Calculated properties

Q: What does r2SCAN meta-GGA give for MgRh2Ge (I4/mmm)?
A: The formation energy is -0.6 eV/atom.

Task: estimate the r2SCAN meta-GGA result for Cl6CsV (R-3m, No. 166).
Answer: electronic permittivity by r2SCAN 4.68

Task: estimate the LDA+SOC result for antifluorite lithium telluride (Fm-3m, No. 225).
Answer: volume 22 Å³/atom
Experimentally, it has a volume of 22.93 Å³/atom (diffraction).

Q: What does PET-OMAD-S (machine-learned potential) give for B3 beryllium sulfide?
A: The shear modulus (Hill average) is 62.56 GPa, the Young's modulus (Hill average) is 153.2 GPa, the elastic constant C11 is 151.3 GPa, the elastic constant C12 is 63.28 GPa, the elastic constant C44 is 79.15 GPa and the Poisson's ratio (Hill average) is 0.224.

Q: What does r2SCAN meta-GGA give for KFeO2 (potassium ferrite) (I-42d, No. 122)?
A: The density is 3.38 g/cm³ and the cohesive energy is 4.60 eV/atom.

Q: What does r2SCAN meta-GGA give for CuMn3Zn (I4mm, No. 107)?
A: The largest atomic moment is 3.78 μB, the magnetisation is 0.61 T, the size of the spin polarisation at Fermi level is 28 % and the lead of parallel spins over the best other order is -162 meV per magnetic atom.

Task: estimate the r2SCAN meta-GGA result for Na14Bi5 (I4/m).
Answer: density 4.18 g/cm³, energy above competing phases 21 meV/atom, cohesive energy 1.88 eV/atom and states at Fermi level 0.49 per eV per atom

Q: What does r2SCAN meta-GGA give for Ba2Fe2O5 (dibarium ferrite) (Imma, No. 74)?
A: The formation energy is -2.3 eV/atom.

Q: What does r2SCAN meta-GGA give for AlCu3Li2 (R-3m, No. 166)?
A: The computed band gap is 0.0 eV.

Q: What does GGA-PBEsol give for rocksalt scandium antimonide?
A: The volume is 25 Å³/atom.
Experiment gives it a volume of 25.05 Å³/atom (diffraction).

Q: What does PET-OMat-S+D3(BJ) (machine-learned potential) give for 1T-tin disulfide (+1% biaxial strain in the (0001) plane, other dimensions held) (remark: without LO-TO splitting)?
A: The highest zone-center phonon frequency is 328 cm-1.
In the lab, unstrained SnS2 (P-3m1) shows a highest zone-centre phonon of 339 cm⁻¹ (single crystal, room-temperature far-infrared reflectivity).

Q: What does r2SCAN meta-GGA give for AuBaSi (P2_13, No. 198)?
A: The density is 7.57 g/cm³, the energy above competing phases is 13 meV/atom, the cohesive energy is 4.07 eV/atom and the states at Fermi level is 0.34 per eV per atom.

Task: estimate the GGA-PBEsol result for the (100) Al5As4P surface (I-4m2, No. 119) (8.0 Å film).
Answer: surface ionization energy 5.4 eV

Task: estimate the GGA-PBEsol result for AlSi2Sr (P-3m1, No. 164).
Answer: resistivity at 300 K of a square wire 8 nm wide 61.4 μΩ cm

Q: What does r2SCAN meta-GGA give for Mn3P (I-4, No. 82)?
A: The formation energy is -0.4 eV/atom.

Q: What does MACE-MPA-0 (machine-learned potential) give for GaInLa2O6 (R-3, No. 148)?
A: The elastic constant C11 is 230.2 GPa, the elastic constant C12 is 141.3 GPa, the elastic constant C13 is 85.74 GPa, the elastic constant C33 is 234.8 GPa and the elastic constant C44 is 21.68 GPa.

Q: What does GGA-PBEsol give for BiCs2F6Rb (R3, No. 146)?
A: The volume is 24 Å³/atom.
As measured, BiCs2F6Rb (Fm-3m) has a volume of 22.96 Å³/atom (diffraction).

Task: estimate the r2SCAN meta-GGA result for CsPdF6 (R-3).
Answer: density 4.32 g/cm³, cohesive energy 3.06 eV/atom and states at Fermi level 0.77 per eV per atom

Task: estimate the r2SCAN+rVV10 result for TiMo5Pt2 (P-4m2).
Answer: density of states within about 0.2 eV of the Fermi level 1.015 states/eV per atom

Task: estimate the derived from G0W0 from r2SCAN result for Cs4BeSb2 (R-3m).
Answer: computed mismatch between the G0W0 gap and 1.7 eV 0.52 eV

Task: estimate the DFT-LDA result for Ag3RhSc4 (Im-3m, No. 229).
Answer: density of states within about 0.4 eV of the Fermi level 0.810 states/eV per atom and energy of mixing from ScRh and ScAg in the Pm-3m structure 36.04 meV/atom

Task: estimate the GGA-PBEsol result for zincblende GeSi (-0.5% biaxial strain in the (001) plane).
Answer: mean electron effective mass 0.26 m_e

Q: What does r2SCAN+rVV10 give for P (P6/mmm)?
A: The formation energy is 0.5 eV/atom.
In the lab, P (red) shows a formation enthalpy of -18 kJ/mol (relative to white P).

Task: estimate the HSE06 hybrid DFT result for H3NaPtSr (P6_3/mmc, No. 194).
Answer: computed band gap 1.4 eV

Q: What does GGA-PBEsol give for Nowotny–Juza lithium zinc phosphide (-2.25% uniaxial strain along [111])?
A: The lattice constant a is 5.658 Å, the density is 3.790 g/cm³, the mean distance to the nearest neighbour is 2.420 Å, the shortest distance from Zn to its first shell of neighbours is 2.415 Å, the longest distance from Zn to its first shell of neighbours is 2.462 Å and the mean transverse strain is 0.416 %.
Experiment gives unstrained LiZnP (antifluorite type, F-43m) a = 5.78 Å.

Q: What does GGA-PBE give for the (110) Co3Fe surface (P4/mmm, No. 123) (5.3 Å film)?
A: The density of states within about 0.2 eV of the Fermi level is 1.244 states/eV per atom, the spin polarisation near the Fermi level is -73.51 % and the largest spin moment on one atom is 2.949 μB.

Task: estimate the HSE06 hybrid DFT result for BrCl3Pb (P-1, No. 2).
Answer: computed least direct gap 3.24 eV

Q: What does HSE06 hybrid DFT give for CsBrF6 (cesium hexafluorobromate) (R-3, No. 148)?
A: The computed band gap is 5.3 eV.

Task: estimate the r2SCAN meta-GGA result for AuCl6LuNa2 (P2_1/c, No. 14).
Answer: density 3.74 g/cm³, energy above competing phases 72 meV/atom and cohesive energy 3.63 eV/atom

Task: estimate the EAM (force field) result for AgCuAl2 (P2/m) (remark: doubtful: it relaxed to a cell whose proportions differ from the given one's by over 8%; without LO-TO splitting).
Answer: highest zone-center phonon frequency 314 cm-1

Task: estimate the r2SCAN meta-GGA result for NiPV (P-62m, No. 189).
Answer: volume 12 Å³/atom

Task: estimate the r2SCAN+rVV10 result for CrI3Rb (P-1, No. 2).
Answer: lead of parallel spins over the best other order -5 meV per magnetic atom